DFT results

- Cd3F2Br4 [I4/mmm], +0.8% biaxial strain in the (001) plane: SevenNet-0 (machine-learned potential) energy relative to the unstrained cell 0.675 meV/atom, mean in-plane stress, positive in tension 0.420 GPa
- AuAg2In [P-6m2]: PBEsol computed band gap 0.00 eV
- monoclinic Br5 Na1 Pb2 [C2/c, no. 15]: DD-r2SCANH with spin-orbit coupling computed band gap 3.87 eV
- cubic Al1 Nb6 Sn1 [Pm-3, no. 200]: r2SCAN, for the best-conducting or the mean polarisation (remark: above a zero of ε1 at 1.72 eV that is too damped to count) energy of the lowest plasmon for the best-conducting or the mean polarisation 19.44 eV
- rhombohedral Rb1 Se2 Sm1 [R-3m, no. 166]: HSE06 (remark: 4f levels left out) computed band gap 2.64 eV
- cubic Au1 Cs3 O1 [Pm-3m, no. 221]: HSE06 computed band gap 0.77 eV
- trigonal I1 Lu1 Te1 [P3m1, no. 156]: r2SCAN+rVV10 lowest optical vibration at Γ 75 cm⁻¹, highest vibration at Γ, with the longitudinal shift 169 cm⁻¹
- cubic Be1 F2 [I213, no. 199]: r2SCAN volume 14.4 Å³ per atom [experimental value: Be1 F2 (P6222): volume = 12.43 Å³/atom (diffraction)]
- trigonal Ir1 Li1 Se2 [P-3m1, no. 164]: r2SCAN electronic permittivity 12.49, lowest optical vibration at Γ 176 cm⁻¹, highest vibration at Γ, with the longitudinal shift 354 cm⁻¹
- K2Li2TiS4 [Ibam]: HSEsol net magnetic moment 0.00 μB per atom
- zinc-blende InP [F-43m], +2.4% uniaxial strain along [110], other dimensions held: HSE06@PBE computed band gap 1.13 eV [experimental value: unstrained InP (zincblende, F-43m): band gap = 1.34 eV (300 K, direct)]
- MAX-phase Cr2GaN: r2SCAN+rVV10 density 6.77 g/cm³, energy above competing phases 31 meV/atom, cohesive energy 4.33 eV/atom, states at Fermi level 0.48 per eV per atom [experimental value: density = 6.82 g/cm³ (hexagonal, calculated from lattice parameters)]
- orthorhombic Cu1 K2 Sb1 [Cmcm, no. 63]: PBE net magnetic moment 0.00 μB per atom
- tetragonal Ag1 Co1 F6 Li1 [P42nm, no. 102]: r2SCANh formation energy -2.18 eV per atom
- orthorhombic Bi1 Cl3 [Fddd, no. 70], Pb_Bi defect: r2SCAN+rVV10, against HSE06's band edges dopant's acceptor level above the valence-band top 1.41 eV, defect's deepest level, from the nearer band edge 1.41 eV
- monoclinic Rb1 Te4 [P21/c, no. 14]: r2SCAN+rVV10 formation energy -0.40 eV per atom
- In2O3 [P-3m1]: PBEsol (remark: doubtful) static dielectric constant 39.0
- monoclinic Pt1 S1 Se5 Sn2 [Cm, no. 8]: PBE+D3(BJ) (remark: doubtful) static dielectric constant 19.7
- tetragonal Ge2 La2 Sn1 [P4/mbm, no. 127]: r2SCAN net magnetic moment 0.00 μB per atom
- tetragonal Al2 As1 Sb1 [P-4m2, no. 115], pressure: 2 GPa: PBEsol lowest optical phonon at the zone centre (negative if imaginary) 67.50 cm⁻¹, mean lattice thermal conductivity at 300 K 34.38 W/(m K), lattice thermal conductivity across the c axis at 300 K 36.16 W/(m K), lattice thermal conductivity along the c axis at 300 K 30.82 W/(m K), mean lattice thermal conductivity at 300 K with a single isotope of each element 34.95 W/(m K)
- tetragonal Ba1 C2 O6 Zn1 [I-42d, no. 122]: r2SCANh formation energy -2.00 eV per atom
- tetragonal Br1 F4 La1 Rb2 [P4/mmm, no. 123]: r2SCAN+D3 density 4.44 g/cm³, energy above competing phases 8 meV/atom
- tetragonal Ge1 Nb1 Sb1 [P4/nmm, no. 129]: r2SCAN formation energy -0.37 eV per atom
- beta-Na2S2 [P63/mmc]: r2SCAN+rVV10 shear modulus 18 GPa, Young's modulus 44 GPa